compound; space group; system; expt.; functional; remark; ω_max(Γ) [1/cm]
rubidium gold bromide (Rb₂AuBr); P4/mmm, No. 123; -; -; BEEF-vdW; without LO-TO splitting; 91
yttrium cobalt germanide (Y₃Co₂Ge₄); C2/m, No. 12; -; -; r2SCAN; without LO-TO splitting; 279
Al6PAs5; P3m1; -; -; PBEsol; without LO-TO splitting; 434
indium chloride (InCl₃); C2/m, No. 12; -; -; r2SCAN+rVV10; without LO-TO splitting; 289
scheelite ZrGeO₄; -; pressurized to 10 GPa; ZrGeO4 (I41/a) at ambient pressure: highest zone-centre phonon = 802 cm⁻¹ (powder, Raman spectroscopy); PET-OMAD-S (machine-learned potential); without LO-TO splitting; 801
Ti-Ni-Co compound TiNiCo₅; P4/mmm, No. 123; constrained to the TiNiPt₅ lattice; -; r2SCAN; "doubtful; without LO-TO splitting"; 248
YCrSeO₆; P3̄1c, No. 163; -; -; r2SCAN+U; without LO-TO splitting; 748
AgInSe2; P42/m; -; AgInSe2 (I-42d): highest zone-centre phonon = 219 cm⁻¹ (single crystal, polarised far-infrared reflectivity at room temperature); AM05; without LO-TO splitting; 244
GePbC₂; P3m1, No. 156; -; -; PET-OMat-S (machine-learned potential); without LO-TO splitting; 991
cadmium mercury zinc selenide (CdHgZn₄Se₆); P3m1, No. 156; -; -; Stillinger-Weber (force field); without LO-TO splitting; 328
Co-Fe-Pt-Ni compound Co₂Fe₂PtNi₃; I4mm, No. 107; -; -; r2SCAN; without LO-TO splitting; 281
C₉H₅N; P1̄, No. 2; pressurized to 1.5 GPa; -; rVV10; without LO-TO splitting; 3143
iridium germanide (IrGe); P2₁3, No. 198; -; -; PET-OMAD-S (machine-learned potential); without LO-TO splitting; 225
calcium manganese phosphide (CaMn₂P₂); P2₁/m, No. 11; -; -; PET-OMat-S (machine-learned potential); without LO-TO splitting; 394
huntite-type YGa3(BO3)4; R32; -; highest zone-centre phonon = 1330 cm⁻¹ (powder, IR absorption in KBr); r2SCANh; without LO-TO splitting; 1342
beta-NaCaAlF₆; -; -; -; r2SCAN; without LO-TO splitting; 635
WPt8; I4/mmm; -; -; PBEsol; without LO-TO splitting; 185
In4BSb5; Imm2; -; -; PET-OMAD-S (machine-learned potential); without LO-TO splitting; 518
ZnMnTeO₆; P3̄1c, No. 163; -; -; r2SCAN+U; without LO-TO splitting; 723
KTh₂(PO₄)₃; C2/c, No. 15; -; -; r2SCAN; "has imaginary modes; without LO-TO splitting"; 1144
SnPtS₃Te; P3m1, No. 156; -; -; HSE06+D3(BJ); without LO-TO splitting; 344
Sc-Hf-Ru-Co compound ScHfRuCo; P4mm, No. 99; -; -; PBEsol; without LO-TO splitting; 284
Nb-Pd-Pt compound NbPd₃Pt₅; Imm2, No. 44; -; -; MACE-MPA-0 (machine-learned potential); without LO-TO splitting; 191
Ta-Nb-Pt compound TaNb₂Pt₃; P4/mmm, No. 123; -; -; MACE-MPA-0 (machine-learned potential); without LO-TO splitting; 204
hafnium nickel indium antimonide (Hf₂Ni₂InSb); I4̄2d, No. 122; -; -; r2SCAN; without LO-TO splitting; 235
CrAu2; Pnma; -; -; MACE-MPA-0 (machine-learned potential); "not the ground state; without LO-TO splitting"; 203
zirconium tin selenide (ZrSnSe₄); P2/m, No. 10; -; -; HSE06+D3(BJ); without LO-TO splitting; 268
yttrium titanium tantalum oxide (YTiTaO₆); Pna2₁, No. 33; -; -; r2SCAN; without LO-TO splitting; 856
Ba₂MgSe₂Cl₂; I4/mmm, No. 139; -; -; PBEsol; without LO-TO splitting; 307
scheelite-type NaO₄I; -; +1% biaxial strain in (001), no Poisson relaxation; unstrained NaO4I (I41/a): highest zone-centre phonon = 847.3 cm⁻¹ (powder, 293 K, Raman); PBEsol; without LO-TO splitting; 809
gold indium sulfide (AuInS₂); P6₃/mmc, No. 194; -; -; r2SCAN; without LO-TO splitting; 420
MgLa3Ru; Pm-3m; -; -; MACE-MPA-0 (machine-learned potential); without LO-TO splitting; 130